With r²SCAN, we obtain for Ag5AuF4 (Cm) a static dielectric constant of 10.9.
With r²SCAN, we obtain for Mn$_{2}$O$_{6}$Y (P$\bar{3}$1m, No. 162) (remark: without LO-TO splitting) a highest zone-center phonon frequency of 701 cm⁻¹.
Calculations on Cu$_{2}$Ge$_{2}$Zr (I4/mmm, No. 139) with GGA-PBEsol (remark: without LO-TO splitting) yield a highest zone-center phonon frequency of 310 cm⁻¹.
In the lab, PbSb2O6 (P-31m) shows a band gap of 3.54 eV (powder, UV-vis diffuse reflectance). With r²SCAN, we obtain for PbSb2O6 (P-31m) a calculated band gap of 2.59 eV.